{"formula": "C10H11Cl2NO2", "sg": "Pc, monoclinic", "xc": "r²SCAN+rVV10", "cell volume per atom [A^3/atom]": 9.9}
{"formula": "Ga3 Rh4 Sn1", "sg": "P4/mmm, tetragonal", "xc": "r²SCAN", "cell volume per atom [A^3/atom]": 14.4}
{"formula": "Y2MnPt4Al3", "sg": "P-4m2", "xc": "r²SCAN", "cell volume per atom [A^3/atom]": 18.2}
{"formula": "CuYSn", "sg": "P63mc", "xc": "r²SCAN", "cell volume per atom [A^3/atom]": 21.5}
{"formula": "Ac1 Dy1 Rb2 Se4", "sg": "P2/m, monoclinic", "xc": "r²SCAN+rVV10", "cell volume per atom [A^3/atom]": 33.0}
{"formula": "Ti10GaSb5", "sg": "I422", "xc": "r²SCAN", "cell volume per atom [A^3/atom]": 18.1}
{"formula": "Cu2 Se3 Si1", "sg": "Imm2, orthorhombic", "xc": "mBEEF", "cell volume per atom [A^3/atom]": 20.8}
{"formula": "Al1 Gd3 Mn1 S7", "sg": "P6_3, hexagonal", "xc": "r²SCAN", "cell volume per atom [A^3/atom]": 21.2}
{"formula": "chromium potassium sulfate", "sg": "P-3, trigonal", "xc": "r²SCAN+U", "cell volume per atom [A^3/atom]": 13.2}
{"formula": "zinc-blende CdTe", "sg": "F-43m", "case": "at 2 GPa", "lab value": "CdTe (F-43m) at ambient pressure: volume = 34.01 Å³/atom (diffraction)", "xc": "r²SCAN", "cell volume per atom [A^3/atom]": 33.7}
{"formula": "Cs1 K1 S2 Se1 Sn1", "sg": "C2/m, monoclinic", "xc": "r²SCAN+rVV10", "cell volume per atom [A^3/atom]": 33.4}
{"formula": "Cl6 Cs1 Li1 Sn1", "sg": "P312, trigonal", "xc": "MACE-MPA-0+D3(BJ) (machine-learned potential)", "cell volume per atom [A^3/atom]": 31.9}
{"formula": "ordered MgZr0.5Ti0.5O3", "sg": "R3, rhombohedral", "case": "biaxially strained by +2% in the (11-20) plane", "xc": "PBEsol", "cell volume per atom [A^3/atom]": 11.0}
{"formula": "Ba3V2S7", "sg": "P63", "xc": "r²SCAN+rVV10", "cell volume per atom [A^3/atom]": 26.4}
{"formula": "Fe2O(SO4)2", "sg": "C2/m", "xc": "r²SCAN+U", "cell volume per atom [A^3/atom]": 12.4}
{"formula": "Mn1 Ni2 Pd1", "sg": "C2/m, monoclinic", "xc": "r²SCAN+rVV10", "cell volume per atom [A^3/atom]": 12.3}
{"formula": "Ga2 Pt1 Te7 V2", "sg": "R3m, rhombohedral", "xc": "r²SCAN+D4", "cell volume per atom [A^3/atom]": 27.6}
{"formula": "Rh1 S10 Ti5", "sg": "P-1, triclinic", "xc": "r²SCAN", "cell volume per atom [A^3/atom]": 18.0}
{"formula": "Al2 La1 O6 Y1", "sg": "Imm2, orthorhombic", "case": "pressure: 9 GPa", "xc": "LAK", "cell volume per atom [A^3/atom]": 10.3}
{"formula": "Mn4 Ni1 Ta5", "sg": "P4/mmm, tetragonal", "xc": "r²SCAN", "cell volume per atom [A^3/atom]": 14.2}
{"formula": "F7 K2 N1", "sg": "P-1, triclinic", "xc": "r²SCAN", "cell volume per atom [A^3/atom]": 17.9}
{"formula": "Ag5 Pt1", "sg": "P2/m, monoclinic", "xc": "EAM (force field)", "cell volume per atom [A^3/atom]": 16.3}
{"formula": "Fe2 H1 K1 O12 Se4", "sg": "P2, monoclinic", "xc": "r²SCAN+U", "cell volume per atom [A^3/atom]": 14.0}
{"formula": "ScGa5N6", "sg": "Cm", "xc": "r²SCAN", "cell volume per atom [A^3/atom]": 11.9}
{"formula": "Al1 Bi1 O3", "sg": "P4mm, tetragonal", "xc": "PBEsol", "cell volume per atom [A^3/atom]": 11.7}
{"formula": "Cl1 S2 Sb1 Sn1", "sg": "P2_1/m, monoclinic", "xc": "r²SCAN+rVV10", "cell volume per atom [A^3/atom]": 27.1}
{"formula": "Hf8 Si1", "sg": "I4/mmm, tetragonal", "xc": "PET-OMat-S (machine-learned potential)", "cell volume per atom [A^3/atom]": 21.1}
{"formula": "Ag2 Al1 Ga4", "sg": "R-3m, rhombohedral", "xc": "r²SCAN", "cell volume per atom [A^3/atom]": 17.3}
{"formula": "WMo2S5Te", "sg": "P3m1", "xc": "SevenNet-l3i5+D3(BJ) (machine-learned potential)", "cell volume per atom [A^3/atom]": 18.2}
{"formula": "Sr2AuCuAs2", "sg": "P-6m2", "xc": "WC", "cell volume per atom [A^3/atom]": 23.3}
{"formula": "Hf1 Si1 Ta1", "sg": "P4/mbm, tetragonal", "xc": "r²SCAN", "cell volume per atom [A^3/atom]": 17.1}
{"formula": "H4 Te1 Y2", "sg": "R-3m, rhombohedral", "xc": "vdW-DF-cx", "cell volume per atom [A^3/atom]": 13.4}